First-principles data

[r2SCAN meta-GGA] Zn2Ni9Hf [P4/mmm]: plasma frequency = 3.46 eV, rms Fermi velocity = 2.97 ×10⁵ m/s, resistivity times mean free path = 14.9 ×10⁻¹⁶ Ω m², lowest plasma frequency = 2.45 eV, highest plasma frequency = 3.87 eV, resistivity times mean free path along best axis = 11.6 ×10⁻¹⁶ Ω m²
[r2SCAN+rVV10] C12H11NO3S2 [P21]: electrons per atom (filled shells, N 2p) = 2.8, band centre from the valence band top (filled shells, N 2p) = -7.04 eV, electrons per atom (filled shells, S 3p) = 4.0, band centre from the valence band top (filled shells, S 3p) = -2.58 eV
[r2SCAN meta-GGA] SnCs2As2O6 [P-3m1]: mean on site force constant (Cs) = 47 N/m, mean on site force constant (Sn) = 349 N/m, mean on site force constant (As) = 432 N/m, mean on site force constant (O) = 199 N/m
[r2SCAN meta-GGA] Al2AgMg2 [C2/m]: elastic constant (C44) = 13.2 GPa, elastic constant (C55) = 31.5 GPa, elastic constant (C66) = 45.5 GPa, elastic constant (C15) = 34.2 GPa, elastic constant (C25) = -16.3 GPa, elastic constant (C35) = -2.1 GPa
[r2SCAN+rVV10] Ba4Te3 [R-3m]: electrons outside the atoms per formula unit = 0.43
[r2SCAN meta-GGA] FrAgF5 [Immm]: magnetic moment = 0.00 μB per atom
[r2SCAN meta-GGA] VPt12In3 [P4/mmm]: states at the Fermi level per eV per atom of its element (V 3d) = 1.10, states at the Fermi level per eV per atom of its element (Pt 5d) = 0.78, states at the Fermi level per eV per atom of its element (In 5s) = 0.086, states at the Fermi level per eV per atom of its element (In 5p) = 0.083
[DFT (PBEsol)] Ti2Hf2CN3 [Pmmm]: lowest optical phonon at the zone centre (negative if imaginary) = 125.7 cm⁻¹, electron-phonon coupling constant λ = 0.496, electrons' mean free path at 300 K = 6.445 nm
[DFT (PBEsol)] antifluorite disodium selenide: volume = 25.8 Å³ per atom; vs expt.: volume = 26.31 Å³/atom (diffraction)
[r2SCAN meta-GGA] CuSrAsF [P4/nmm], +3.38% shear, axes [100] and [001]: lowest optical phonon at the zone centre (negative if imaginary) = 64.14 cm⁻¹
[rev-vdW-DF2] Hf4SnS10 [C2/m], sheet, 1 layer: hole mass (harmonic mean over directions) = 0.357 m_e
[r2SCAN+U] orthorhombic perovskite CoNaF3: bulk over shear modulus = 2.28, longitudinal sound speed = 5.55 km/s, transverse sound speed = 2.92 km/s, mean sound speed = 3.26 km/s, Debye temperature = 428 K, minimum lattice thermal conductivity = 1.2 W/(m K)
[r2SCAN + spin-orbit coupling] CuCrTiS4 [Cm]: magnetic anisotropy constant = 0.032 MJ/m³, magnetic anisotropy energy = 0.024 meV per magnetic atom
[r2SCAN meta-GGA] CuYCaTe2S [Cmcm]: mean longitudinal polar phonon = 26 meV
[r2SCAN meta-GGA] Ru2MnScC [P4/mmm] (remark: metallic, and in good metals electrons carry most of the heat): bulk over shear modulus = 1.96, longitudinal sound speed = 6.61 km/s, transverse sound speed = 3.65 km/s, mean sound speed = 4.06 km/s, Debye temperature = 512 K, minimum lattice thermal conductivity = 1.4 W/(m K)
[LMBJ] TiZrSr2N4 [P4mm]: theoretical band gap = 1.65 eV
[r2SCAN meta-GGA] V6MoCr5 [Cmmm]: magnetisation = 0.26 T, spin polarisation at Fermi level = -38 %
[r2SCAN+rVV10] CdGdCsSe3 [Cmcm]: magnetic moment = 0.00 μB per atom
[r2SCAN + spin-orbit coupling] BaPtO2 [Cmcm] (remark: The undoped crystal's own electrons and holes change the coefficient by 10 μV/K or more up to 10¹⁸ per cm³ at 900 K, and the second set's often at heavier doping and lower temperature too. Those values hang on the gap, and on giving electrons and holes the same relaxation time. r2SCAN usually makes a gap too narrow. HSE06 gives these bands a gap of 1.85 eV): undoped conductivity over relaxation time (600 K) = 0.00049 ×10¹⁸ per Ω m s, undoped conductivity over relaxation time (900 K) = 0.024 ×10¹⁸ per Ω m s
[r2SCAN meta-GGA] Al2Ni3Ti [P-3m1]: nearest neighbours (Ni–Al) = 2.48 Å, nearest neighbours (Ti–Ni) = 2.49 Å
[PBEsol+SOC] PbLi2Dy [Fm-3m]: magnetic moment = 1.12 μB per atom
[r2SCAN+rVV10] potassium hexachlorotantalate(V) [C2/c]: shear modulus = 8 GPa, Young's modulus = 21 GPa
[HSE06 + spin-orbit coupling] zirconium(IV) selenide [R-3m], free holes: Seebeck coefficient at 900 K (doping 1e+18 per cm³) = 150 μV/K, Seebeck coefficient at 900 K (doping 1e+19 per cm³) = 394 μV/K, Seebeck coefficient at 900 K (doping 1e+20 per cm³) = 231 μV/K, Seebeck coefficient at 900 K (doping 1e+21 per cm³) = 89 μV/K
[HSE06 hybrid DFT] NiZnLa2O6 [C2/m]: theoretical least direct gap = 2.60 eV, theoretical band gap with spin-orbit coupling = 2.06 eV